Simulation summary

| compound | symmetry | case | functional | volume [Å³/atom] | expt. |
|---|---|---|---|---|---|
| BaCdGeTe4 | Ama2, orthorhombic | - | r²SCAN | 37.6 | - |
| strontium lead hydride (Sr3PbH2) | Cmcm, orthorhombic | - | r²SCAN | 27.5 | - |
| iron zirconium chloride (FeZr6Cl14) | Cmce, orthorhombic | - | r2SCAN+rVV10 | 25.6 | - |
| lithium gallium oxide (Li5GaO4) | Pmmn, orthorhombic | - | r²SCAN | 9.5 | Li5GaO4 (Pbca): volume = 9.60 Å³/atom (diffraction) |
| intermetallic CuAu2Sn4 | R-3m, rhombohedral | - | GGA-PBEsol | 22.3 | - |
| InGa3BP5 | R3m, rhombohedral | - | GGA-PBEsol | 19.3 | - |
| zirconium tantalum carbide (ZrTa2C3) | I4/mmm, tetragonal | +2.4% uniaxial strain parallel to [100] | SevenNet-0 (machine-learned potential) | 11.9 | - |
| intermetallic Sc3Ru2Pt | P4/mmm, tetragonal | - | GGA-PBEsol | 16.3 | - |